Simulation summary

monoclinic NiTi4S8 in C2/m, double counting: fixed, kelvin: 600 by PBEsol+DMFT at 600 K with a fixed double counting -> spectral weight on magnetic ions normalised to the total at the poorer edge of the DMFT energy gap, assigned 0 if there is no gap or a broad band sets it 0.0 %
tetragonal Na8Ni3Ga4 in P4/nmm by r²SCAN+rVV10 -> ρ 2.75 g/cm^3, formation energy with respect to competing phases 77 meV atom⁻¹, DOS at E_F 0.43 per eV per atom
hexagonal sodium orthovanadate in P63mc by HSE06 -> calculated direct band gap 5.77 eV
KLiTe in P4/nmm, +2% uniaxial strain along [001], other dimensions held by PET-OMat-S (machine-learned potential) -> total energy per atom referenced to zero strain 1.101 meV atom⁻¹, longitudinal stress in uniaxial tension (+) or compression (−) 0.559 GPa
ScVB4 in Immm by PBEsol -> electrical resistivity at 300 K 10.2 micro-ohm cm
orthorhombic BaHgGeS4 in Ama2 by r²SCAN+rVV10 -> net magnetization 0.00 μ_B/atom
cubic Cs2LiAlF6 in Fm-3m by r²SCAN+rVV10 -> volume per atom 14.9 Å³/atom
NaH in Fm-3m by PBEsol -> lattice constant a 4.792 Å; vs measured: a = 4.89 Å (rock salt)
tetragonal LiBPbO4 in I-4 by PBEsol -> Debye temperature Θ_D from the average sound velocity 350.9 K
monoclinic mercury titanate in C2/m, temperature: 300, doping: 20 by r²SCAN with spin-orbit coupling -> electron m*_cond at n = 10²⁰ cm⁻³ and 300 K 0.60 mₑ, doping-optimized n-type power factor at 300 K for a 10 fs scattering time 10.5 μW/(cm K²), best-axis power factor S²σ at optimal electron doping at 300 K for a relaxation time of 10 fs 27.5 μW/(cm K²), conductivity effective mass at a hole concentration of 10²⁰ cm⁻³ and 300 K 3.09 mₑ, power factor S²σ at optimal hole doping at 300 K for a relaxation time of 10 fs 23.9 μW/(cm K²), best-axis power factor S²σ at optimal hole doping at 300 K for a relaxation time of 10 fs 35.8 μW/(cm K²)
Y3H2S2 in R-3m by r2SCAN -> net magnetization 0.00 μ_B/atom
orthorhombic Zr3TiO8 in C222 by PBEsol -> Voigt–Reuss–Hill shear modulus 40.98 GPa, Young's modulus (Voigt–Reuss–Hill average) 114.5 GPa, highest phonon frequency at q = 0 for the cell used in the calculation 809.6 cm-1, mixing energy relative to TiO2 and ZrO2 in the I41/amd structure 19.48 meV atom⁻¹, Voigt-Reuss-Hill Poisson ratio ν_VRH 0.397, longitudinal wave velocity of the polycrystalline aggregate 7.216 km s⁻¹
orthorhombic KSr3SnSb in Pmc21 by HSE06 -> calculated direct band gap 0.44 eV
rhombohedral sodium metaborate in R-3c by r2SCAN -> ε_∞ 1.84, wavenumber of the softest optical phonon -90 cm-1, max. Gamma-point phonon frequency (incl. LO/TO splitting) 1565 cm-1
tetragonal Cd2SnSSe2 in I4mm by LAK (remark: doubtful) -> DOS near E_F (about ±0.2 eV) 0.107 states/eV per atom
TiFe in Cmmm, transition: Curie by PBE force theorem -> force-theorem Weiss temperature 706 K, spin-wave bandwidth (magnetic force theorem) 446 meV, spin-wave stiffness D from the magnetic force theorem 251 meV Å²; vs measured: TiFe (Pm-3m): Curie-Weiss temperature -22 K
D022-TiGa3 in I4/mmm, +0.5% biaxial strain in the (001) plane by rev-vdW-DF2 -> calculated E_g 0.00 eV; vs measured: unstrained TiGa3 (tetragonal, I4/mmm): band gap 0 eV (a metal, no gap)
r-boron nitride, free-standing 2D crystal, 1 monolayer by LDA -> cleavage energy E_cl 0.16 J/m^2
ZnMnCrO4 in P43 by r2SCAN -> lowest energy among non-FM spin configurations, referenced to FM -30 meV per magnetic atom
epsilon-hafnium dihydride in I4/mmm, +1.6% biaxial strain parallel to (001) by PBEsol -> ε_zz (z normal to the (001) plane) -2.129 %
orthorhombic V3CAs in Cmcm by r2SCAN -> ρ 6.65 g/cm^3, formation energy with respect to competing phases 22 meV atom⁻¹, cohesive energy (E_coh) 5.50 eV per atom, DOS at E_F 0.66 per eV per atom
tetragonal YMgSn in I4/mmm by isotropic Eliashberg theory in r²SCAN -> superconducting T_c within the isotropic approximation to Eliashberg theory 0.0 K
hexagonal SrGaSn in P63/mmc, wavelength: 633, thickness: 10 by r²SCAN+rVV10, for the best-conducting or the mean polarisation -> E_pl of the lowest plasmon mode (best-conducting or average polarization) 12.20 eV
tetragonal AlB2N2P in I-4m2 by PBEsol (remark: doubtful) -> direction-averaged optical dielectric constant 7.382, orientationally averaged refractive index in the long-wavelength limit 2.717
cubic ThCd3 in Pm-3m by r2SCAN -> heat of formation -0.10 eV per atom
orthorhombic cesium chloride in Amm2 by r²SCAN+rVV10 -> ρ 3.77 g/cm^3, formation energy with respect to competing phases 35 meV atom⁻¹, cohesive energy (E_coh) 3.35 eV per atom; vs measured: CsCl (Pm-3m): density 3.97 g/cm³ (288 to 298 K), cohesive energy 151.3 kcal/mol, or 3.281 eV per atom
tetragonal NaAlSi in P4/nmm, -2% biaxial strain parallel to (001) by PBE+D3(BJ) -> volume per atom 19.4 Å³/atom; vs measured: unstrained NaAlSi (P4/nmm): volume 21.03 Å³/atom (diffraction)
tetragonal Li3Sn2 in I4/mmm by PBEsol -> ρ 4.51 g/cm^3, DOS at E_F 0.33 per eV per atom
CdB26N26 in P321 by r²SCAN+D4 -> ρ 1.82 g/cm^3
HT-clinoenstatite magnesium metasilicate by PBE0 -> calculated E_g 7.35 eV; vs measured: MgSiO3 (enstatite, Pbca): band gap 8.8 eV (300 K, normal-incidence specular reflectance)
AuInS2 in P63/mmc, temperature: 300 by Boltzmann equation in PET-MAD (on a structure that the potential relaxed and DFT didn't) -> mean LTC at 300 K (phonon Boltzmann equation, machine-learned force field) 6.00 W/m·K, phonon thermal conductivity in the direction of highest conductivity at 300 K from Boltzmann transport calculations with an ML potential 8.70 W/m·K, Boltzmann-transport lattice thermal conductivity κ_l along the poorest-conducting direction at 300 K from a machine-learned force field 4.70 W/m·K, lattice thermal conductivity anisotropy ratio κ_max/κ_min at 300 K (BTE, machine-learned potential) 1.87, κ_L,avg (300 K, isotopically pure, BTE, MLIP) 6.00 W/m·K, average phonon broadening relative to mode frequency at 300 K from the BTE with a machine-learning force field 2.0 %
tetragonal EuOs4B4 in P42/n by PBE -> calculated E_g 0.00 eV